{"compound": "tetragonal MgLaZnIn₂", "space_group": "I-4m2, no. 119", "method": "DFT-PBEsol", "resistivity ρ at 300 K [μΩ cm]": 25.4}
{"compound": "rhombohedral Re₄S₄Te₃Se", "space_group": "R3m, no. 160", "system": "biaxially strained by -0.5% in the (0001) plane", "method": "PET-OMat-S (machine-learned potential)", "mean atomic volume [Å³ per atom]": 21.0}
{"compound": "triclinic C₂₀H₁₈N₂O₈", "space_group": "P-1, no. 2", "method": "r2SCAN+rVV10 shifted to the HSE06 gap", "refractive index for 589 nm light polarised at an angle of 31° to the a-axis": 1.51, "n(589 nm) at 16° from the b axis": 1.89, "n (λ = 589 nm, E at 18° to c)": 2.38}
{"compound": "amorphous C78Si22 at 2.014 g/cm³", "method": "r2SCAN+rVV10", "remark": "a learned potential made the glass", "300 K min. thermal conductivity (Cahill-Pohl) [W m⁻¹ K⁻¹]": 1.5, "high-T Cahill-Watson-Pohl minimum thermal conductivity [W m⁻¹ K⁻¹]": 2.1, "longitudinal sound speed cL [km/s]": 9.65, "transverse sound velocity vt [km/s]": 5.65}
{"compound": "hcp Lu(10-11) with a bcc Mo(110) overlayer", "method": "r2SCAN+rVV10", "work of separation [J/m^2]": 3.63, "shortest film–substrate distance [Å]": 2.77, "work function of Mo minus that of Lu [eV]": 1.24}
{"compound": "tetragonal BaCuSb", "space_group": "I4₁md, no. 109", "method": "r2SCAN+rVV10 shifted to the HSE06 gap", "long-wavelength limit of the optical refractive index n∞": 3.54, "high-frequency relative permittivity": 12.5, "optical constant n at 589 nm": 4.84, "zero-frequency electronic birefringence Δn(0)": 0.342, "Δn at 589 nm": 0.262, "direct absorption onset at α = 1 μm⁻¹ [eV]": 0.97}
{"compound": "UB2O6", "system": "neutral O vacancy (next to 1 U) in a sheet, 27-atom cell", "method": "DFT-r2SCAN", "calculated HOMO-LUMO gap [eV]": 0.052}
{"compound": "monoclinic LiAuAs₂", "space_group": "C2/m, no. 12", "system": "in the LiAuP₂ lattice", "method": "DFT-PBEsol", "calculated bandgap [eV]": 0.00}
{"compound": "triclinic Co₃Mn₃Sb₂O₁₆", "space_group": "P1, no. 1", "method": "r2SCAN+U", "first-neighbor distance r(Co–O) [Å]": 1.85, "first-neighbor distance r(Mn–O) [Å]": 1.87, "first-neighbor distance r(Sb–O) [Å]": 1.95}
{"compound": "cubic ZnCr₄Se₈", "space_group": "F-43m, no. 216", "method": "DFT-r2SCAN", "mean Bader effective charge QB of Zn [e]": 0.81, "mean Bader effective charge QB of Cr [e]": 1.24, "mean Bader effective charge QB of Se [e]": -0.72}
{"compound": "orthorhombic Ca₂ZnAs₂", "space_group": "Cmc2₁, no. 36", "method": "DFT-r2SCAN", "rms displacement of As along the a axis at 298 K [Å]": 0.082, "RMS atomic displacement (As, b axis, 298 K) [Å]": 0.091, "u_rms of As along c at 298 K [Å]": 0.105}
{"compound": "rhombohedral CdHg₆Se₅Te₂", "space_group": "R3m, no. 160", "method": "DFT-r2SCAN", "lowest zone-center optical phonon frequency (negative if imaginary) [cm-1]": 13.44}
{"compound": "cubic elemental tantalum", "space_group": "Im-3m, no. 229", "method": "vdW-DF3-opt2", "elastic stiffness constant C33 [GPa]": 278, "elastic stiffness constant C44 [GPa]": 71.9, "elastic stiffness constant C66 [GPa]": 71.9, "observed": "C44 = 82.5 GPa (single crystal)"}
{"compound": "trigonal Rb₃ZnNi₂F₉", "space_group": "P-3m1, no. 164", "method": "r2SCAN+U", "average volume of rubidium atoms by Bader partitioning [Å³]": 21.1, "average volume of zinc atoms by Bader partitioning [Å³]": 8.5, "average volume of nickel atoms by Bader partitioning [Å³]": 8.8, "average volume of fluorine atoms by Bader partitioning [Å³]": 12.8}
{"compound": "trigonal CrTiSiC₃", "space_group": "P3m1, no. 156", "method": "MS-PBEl", "total magnetic moment per atom [μ_B/atom]": 0.33}
{"compound": "monoclinic BaMg₉Au₃", "space_group": "C2/m, no. 12", "method": "DFT-r2SCAN", "ratio of absorption cross-section to particle volume for a small sphere suspended in water at wavelengths of 400 to 700 nm [μm²/μm³]": 17, "ratio of absorption cross-section to particle volume for a small sphere suspended in water at wavelengths of 700 to 1350 nm [μm²/μm³]": 3.3}
{"compound": "La2MgPd3Sn4", "space_group": "P-4m2", "method": "DFT-r2SCAN", "first-neighbor distance r(Pd–Sn) [Å]": 2.63, "first-neighbor distance r(Mg–Sn) [Å]": 2.79, "first-neighbor distance r(La–Sn) [Å]": 3.44}
{"compound": "scheelite-type HfGeO₄(001) with a bcc Nb(100) overlayer", "method": "r2SCAN+rVV10", "remark": "this method failed a lab check: work of separation", "work of separation [J/m^2]": 2.07}
{"compound": "hexagonal MoPd₃", "space_group": "P6₃/mmc, no. 194", "method": "DFT-HSE06", "B0 [GPa]": 229}
{"compound": "MoW2O8", "space_group": "Amm2", "system": "V substituting for W (7-fold site), 1 in 6", "method": "DFT-HSE06", "remark": "doubtful: the cell isn't fully relaxed", "density of states N(E) averaged over approximately EF ± 0.4 eV [states/eV per atom]": 0.142}
{"compound": "YCuSnS3", "space_group": "Ama2", "method": "PET-OMat-S (machine-learned potential)", "remark": "without LO-TO splitting", "ω_max(Γ) [cm-1]": 298}
{"compound": "rock salt tantalum(IV) carbide", "space_group": "Fm-3m, no. 225", "method": "DFT-r2SCAN", "dimensionless electron–phonon coupling (EPC) strength λ": 0.96, "relative contribution of the three lowest phonon branches to λ [%]": 81, "superconducting Tc [K]": 11, "anisotropic superconducting transition temperature [K]": 12, "McMillan Tc [K]": 13, "Allen–Dynes Tc [K]": 13, "observed": "electron–phonon coupling constant = 0.65 (rock salt, powder, by McMillan's formula, specific heat and Tc with McMillan formula), superconducting temperature = 10.1 K (B1 (NaCl), maximum reported, may be off-stoichiometric)"}
{"compound": "NaBi2OsO6", "space_group": "R3", "method": "DFT-r2SCAN", "mh* (ab plane) [mₑ]": 4.4, "hole effective mass along c [mₑ]": 3.8}
{"compound": "orthorhombic CaIr₂O₆", "space_group": "Pnma, no. 62", "method": "DFT-r2SCAN", "remark": "without LO-TO splitting", "ω_max(Γ) [cm-1]": 677}
{"compound": "Li7PaO6", "space_group": "P1", "method": "DFT-r2SCAN", "main component Vzz of the EFG tensor at Pa [×10²¹ V/m²]": 25.9, "(Vxx − Vyy)/Vzz at the Pa site": 0.63}
{"compound": "L21 VRu₂Si", "system": "at p = 2.5 GPa", "method": "DFT (LDA)", "remark": "not the ground state", "lowest zone-center optical phonon frequency (negative if imaginary) [cm-1]": 232.0}
{"compound": "monoclinic Ca₃Mg₂Al₄Si₄P₂", "space_group": "C2/m, no. 12", "method": "DFT-r2SCAN", "modulus of elasticity [GPa]": 116}
{"compound": "monoclinic V₆C₅", "space_group": "C2/m, no. 12", "method": "DFT-PBEsol", "formation energy per atom [eV atom⁻¹]": -0.65}
{"compound": "CaRe2O8", "space_group": "P-3m1", "method": "rVV10", "formation energy per atom [eV atom⁻¹]": -2.19}
{"compound": "orthorhombic CsAgInF₆", "space_group": "Imma, no. 74", "method": "DFT-r2SCAN", "mean-field transition temperature TMF [K]": 334, "ΘCW [K]": -372, "energy width of the spin-wave spectrum [meV]": 163, "maximum magnon velocity [km/s]": 93}
{"compound": "orthorhombic NiIr₂Cu₅", "space_group": "Pmmm, no. 47", "method": "PET-OMat-S (machine-learned potential)", "Hill shear modulus [GPa]": 62.70, "VRH Young's modulus [GPa]": 169.5, "Poisson's ratio νH in the Hill approximation": 0.352, "polycrystalline longitudinal sound velocity [km/s]": 4.666, "polycrystalline shear wave velocity [km/s]": 2.231, "Debye temperature ΘD from the average sound velocity [K]": 321.5}
{"compound": "alpha-Al2O3", "space_group": "R-3c", "system": "Si on Al's site next to a vacancy of O", "method": "PBE0", "remark": "Si_Al–v_O can rearrange into a lower defect; some electrons of Si_Al(-2) may be the host's own", "E_bind for (Si_{Al}–Vac_{O})′′ formed from Si_{Al}′′ + Vac_{O}× (energy released on pairing) [eV]": 2.60}